Simulation summary

Task: estimate the Boltzmann equation in r²SCAN result for wurtzite zinc oxide (temperature: 300, grain: 20).
Answer: mean lattice thermal conductivity at 300 K by the Boltzmann equation in r2SCAN 47.88 W/(m K), lattice thermal conductivity in its worst direction at 300 K by the Boltzmann equation in r2SCAN 45.36 W/(m K), ratio of the best direction's lattice thermal conductivity to the worst's at 300 K by the Boltzmann equation in r2SCAN 1.17, mean width of the phonons, as a share of their frequency, at 300 K by the Boltzmann equation in r2SCAN 0.80 %, share of the lattice thermal conductivity that is tunnelling between modes at 300 K by the Boltzmann equation in r2SCAN 0.00 % and lattice thermal conductivity in r2SCAN at 300 K in grains of 20 nm 10.8 W/(m K)
In the lab, it shows a thermal conductivity of 54 W/(m K) (300 K, handbook value).

Q: What does Boltzmann equation in r²SCAN give for Pd3Pt5Se8 [P2/m, monoclinic] (temperature: 300, grain: 50) (remark: without scattering by electrons)?
A: The mean lattice thermal conductivity at 300 K by the Boltzmann equation in r2SCAN is 12.62 W/(m K), the lattice thermal conductivity in its worst direction at 300 K by the Boltzmann equation in r2SCAN is 12.28 W/(m K), the ratio of the best direction's lattice thermal conductivity to the worst's at 300 K by the Boltzmann equation in r2SCAN is 1.07 and the mean lattice thermal conductivity in r2SCAN at 300 K in grains of 50 nm is 3.9 W/(m K).

Q: What does Boltzmann equation in r²SCAN give for NaAlO2 [P63/mmc] (temperature: 300, grain: 2)?
A: The mean lattice thermal conductivity at 300 K by the Boltzmann equation in r2SCAN is 21.82 W/(m K), the lattice thermal conductivity in its worst direction at 300 K by the Boltzmann equation in r2SCAN is 13.16 W/(m K), the ratio of the best direction's lattice thermal conductivity to the worst's at 300 K by the Boltzmann equation in r2SCAN is 1.99, the mean width of the phonons, as a share of their frequency, at 300 K by the Boltzmann equation in r2SCAN is 1.11 %, the share of the lattice thermal conductivity that is tunnelling between modes at 300 K by the Boltzmann equation in r2SCAN is 1.45 % and the mean lattice thermal conductivity in grains of 2 nm at 300 K by the Boltzmann equation in r2SCAN is 3.64 W/(m K).

Task: estimate the Boltzmann equation in r²SCAN result for TlCu3S2 [P-3m1, trigonal] (temperature: 300).
Answer: mean lattice thermal conductivity at 300 K by the Boltzmann equation in r2SCAN 0.83 W/(m K), lattice thermal conductivity in its worst direction at 300 K by the Boltzmann equation in r2SCAN 0.44 W/(m K), ratio of the best direction's lattice thermal conductivity to the worst's at 300 K by the Boltzmann equation in r2SCAN 2.33, mean width of the phonons, as a share of their frequency, at 300 K by the Boltzmann equation in r2SCAN 5.47 % and share of the lattice thermal conductivity that is tunnelling between modes at 300 K by the Boltzmann equation in r2SCAN 17.93 %